Calculated properties

Bi₂Se₃ [P2₁/m, no. 11]
functional: r2SCAN+rVV10
electron effective mass for density of states calculations: 0.41 mₑ
CB effective density of states at 300 K: 6.5e+18 cm^-3
energy separation to the next conduction band: 0.36 eV
hole effective mass m_p*: 0.77 mₑ
hole DOS effective mass: 2.2 mₑ
effective density of states in the valence band at 300 K: 8.1e+19 cm^-3
expt.: Bi2Se3 (R-3m): hole mass 0.125 m_e

PdSn₂ [Fm3̄m, no. 225]
functional: r2SCAN meta-GGA
formation energy from the elements: -0.34 eV per atom
expt.: PdSn2 (I41/acd): formation enthalpy -150 kJ/mol (at 300 K, by direct drop calorimetry)

NaSr₂LiCl₆ [R3, no. 146]
functional: DFT (PBEsol)
Debye temperature from elastic constants: 211.4 K

CeZnSbO [P4/nmm, no. 129]
functional: r2SCAN meta-GGA
Sb 5s orbital occupancy per atom: 1.7
antimony 5s band centre (filled states only, Fermi level at zero): -9.87 eV
Sb 5p orbital occupancy per atom: 4.3
antimony 5p band centre (filled states only, Fermi level at zero): -3.05 eV
O 2p orbital occupancy per atom: 4.7
oxygen 2p band centre (filled states only, Fermi level at zero): -4.84 eV

InBi [P4/mmm, no. 123]
functional: HSE06 hybrid DFT
density of states within about 0.2 eV of the Fermi energy: 0.495 states/eV per atom

Pt₂Ge₃ [P6₃/mmc, no. 194]
functional: r2SCAN meta-GGA
volume per atom: 17.8 A^3/atom

Cd₃Zn₂S₂Te₃ [Imm2, no. 44], neutral Cd vacancy (VCd) (site 1 of 3), periodic cell with 30 atoms
functional: HSE06 hybrid DFT
calculated widest gap in the density of states around E_F: 1.151 eV
calculated energy of the lowest unoccupied state relative to the highest occupied state: 1.151 eV

CrFCl₂ [Immm, no. 71], (001) plane strained biaxially by +2%
functional: LDA+U
calculated VBM–CBM gap: 1.28 eV

BaAu₂GeS₄ [I222, no. 23], temp. 600 K
functional: r2SCAN+rVV10
median speed of heat-carrying phonons along the highest-κ direction: 1.2 km/s
τ_median of heat carriers along the axis of largest κ: 4.2 ps

PdO₂ [Fd3̄m, no. 227], temperature: 300, carriers: electrons, doping: 19
functional: r2SCAN's bands with HSE06's correction to the gap (with spin-orbit coupling)
calculated band gap with SOC: 3.20 eV

Ca5GeSe6 [C2/m]
functional: r2SCAN+rVV10
electron effective mass for density of states calculations: 1.1 mₑ
CB effective density of states at 300 K: 2.7e+19 cm^-3
energy separation to the next conduction band: 0.42 eV
hole effective mass m_p*: 2.2 mₑ
hole DOS effective mass: 3.3 mₑ
effective density of states in the valence band at 300 K: 1.5e+20 cm^-3

LaMnOSe₂ [C2/m, no. 12]
functional: r2SCAN meta-GGA
d ln M/d ln V: 0.48
bulk modulus: 86.0 GPa

HfFeIrAl [F4̄3m, no. 216]
functional: HSE06 hybrid DFT
calculated lowest direct bandgap: 1.53 eV
calculated band gap with SOC: 1.40 eV
calculated smallest direct gap including spin–orbit coupling (SOC): 1.43 eV

BaGe(0 1 0) surface [Cmcm, no. 63], Ba termination above Ge
functional: r2SCAN meta-GGA
average surface stress (f_xx + f_yy)/2 (positive in tension): 0.7 N/m

NaY(SeO₃)₂ [Pna2₁, no. 33]
functional: r2SCAN meta-GGA
magnetic moment per atom: 0.00 Bohr magnetons per atom

Cu₂HgSnSe₃Te [Cm, no. 8], (010) plane strained biaxially by -0.5%
functional: HSE06 hybrid DFT
remark: doubtful
calculated VBM–CBM gap: 0.34 eV